First-principles data

Within PBE0@PBE, AlBNP in R3m (+4.5% shear strain between [1-100] and [0001]) is found to have a theoretical smallest direct gap of 3.168 eV. tetragonal Al3SbAs2 in I-4m2 was studied in GW (G0W0 from PBE), where its theoretical smallest direct gap equals 1.957 eV. monoclinic NiPS3 (nickel phosphorus trisulfide) in C2/m was studied in LDA (remark: doubtful: the gap is so narrow that the bands may be crossed or inverted), where its theoretical smallest direct gap equals 0.415 eV. In experiments on NiPS3 (C2/m), the optical gap is 1.8 eV (roughly, the onset of absorption above weak d–d peaks, between 10 and 400 K, by spectroscopic ellipsometry, on a single crystal). Within GLLB-SC, delafossite copper aluminum oxide in R-3m is found to have a theoretical smallest direct gap of 4.486 eV. Within LDA, tetragonal InBN2 in P-4m2 (-1% (110) biaxial strain) is found to have a theoretical smallest direct gap of 0.924 eV. tetragonal lead titanate in P4mm (-0.8% (001) biaxial strain) was studied in PBEsol, where its theoretical smallest direct gap equals 2.624 eV. Within PBEsol, c-boron phosphide (under uniaxial strain of -3% in the [111] direction) is found to have a theoretical smallest direct gap of 3.024 eV. In the lab, BP (F-43m) shows a smallest direct gap of 4.25 eV (film, photo- and electroreflectance). Within rev-vdW-DF2, hexagonal NaSrAs in P-62m is found to have a theoretical smallest direct gap of 0.801 eV. Within PBE0, hawleyite (cadmium sulfide) (0.5 GPa) is found to have a theoretical smallest direct gap of 2.899 eV. Measurements on CdS (sphalerite, F-43m) at ambient pressure find a band gap of 2.42 eV (298 K). A sheet of GeBiSbTe4 (+1% biaxial strain in its plane) was studied in PBE0@PBE, where its theoretical smallest direct gap equals 1.507 eV. Within HSE06, rock-salt PbTe in Fm-3m is found to have a theoretical smallest direct gap of 1.239 eV. In experiments on it, the smallest direct gap is 0.32 eV (rocksalt, 300 K, direct). tetragonal CaC2 (calcium carbide) in I4/mmm (15 GPa) was studied in PBE, where its theoretical smallest direct gap equals 1.852 eV. Within HSE06@PBE, CdCl2-type CdBr2 in R-3m (+1.2% biaxial strain in the (0001) plane) is found to have a theoretical smallest direct gap of 3.815 eV. When unstrained CdBr2 (R-3m) is measured, the band gap is 4.5 eV. delafossite AgInO2 in R-3m (+4.5% biaxial strain in the (0001) plane, other dimensions held) was studied in PBEsol (remark: doubtful: the gap is so narrow that the bands may be crossed or inverted), where its theoretical smallest direct gap equals 0.817 eV. Measurements on unstrained AgInO2 (3-layer polytype, R-3m) find a smallest direct gap of 3.0 eV (powder, diffuse reflectance). monoclinic ordered Mg0.75Zn0.25S in C2/m was studied in HSE06@PBE, where its theoretical smallest direct gap equals 3.031 eV. Within MS2, Al2PAs in R3m is found to have a theoretical smallest direct gap of 2.594 eV. Within optB88-vdW, a nanosheet of MoSTe is found to have a theoretical smallest direct gap of 1.331 eV. trigonal Ga2AlAs3 in P3m1 was studied in HSE06@PBE, where its theoretical smallest direct gap equals 1.729 eV. Within PBEsol, beta-sodium azide (input structure in space group R3m) is found to have a theoretical smallest direct gap of 4.427 eV. Within WC, cubic rubidium sulfide is found to have a theoretical smallest direct gap of 2.494 eV. BaSrZr2O6 in Amm2 was studied in mBJ, where its theoretical smallest direct gap equals 4.561 eV. rhombohedral ordered NaTa0.5Nb0.5O3 in R3 was studied in HSE06@PBE, where its theoretical smallest direct gap equals 4.704 eV. A nanosheet of SnSSe (bilayer, 180° twist, Se on top of Se) was studied in HSEsol, where its theoretical smallest direct gap equals 1.856 eV. Within PBE0@PBE, hexagonal CsSnAs in P63mc (remark: doubtful: the step to a band edge, which was taken from another method's bands, may not hold here) is found to have a theoretical smallest direct gap of 0.857 eV. SiGeO4 in Cmmm (-0.75% biaxial strain in the (001) plane) was studied in HSE06@PBE, where its theoretical smallest direct gap equals 5.157 eV. Within HSE06@PBE, rhombohedral BeZnSe2 in R3m (+0.5% (0001) biaxial strain) is found to have a theoretical smallest direct gap of 3.388 eV. Within HSE06, rhombohedral SrSc2TiO6 in R32 is found to have a theoretical smallest direct gap of 3.615 eV. Within HSE06@PBE, the (001) face of orthorhombic HfO2 (hafnium oxide) in Pbca (5.0-Å-thick slab) is found to have a theoretical smallest direct gap of 5.048 eV. In experiments on bulk HfO2 (monoclinic, P21/c), the smallest direct gap is 5.61 eV (powder, 300 K, diffuse reflectance). Within LDA, tetragonal RbN3 (rubidium azide) in P4/mmm (12 GPa) is found to have a theoretical smallest direct gap of 3.555 eV. Within HSE06, Na2PtH4 in I4/mmm (+2% biaxial strain in the (001) plane) is found to have a theoretical smallest direct gap of 3.309 eV. A nanosheet of ordered In0.5Ga0.5Se0.5Te0.5 (2L, θ = 180°, Se-over-hollow registry) was studied in HSE06@PBE, where its theoretical smallest direct gap equals 1.643 eV. sphalerite (zinc sulfide) (+2% (001) biaxial strain) was studied in GW (G0W0 from PBE), where its theoretical smallest direct gap equals 3.215 eV. Experiment gives unstrained ZnS (cubic, F-43m) a band gap of 3.67 eV (298 K).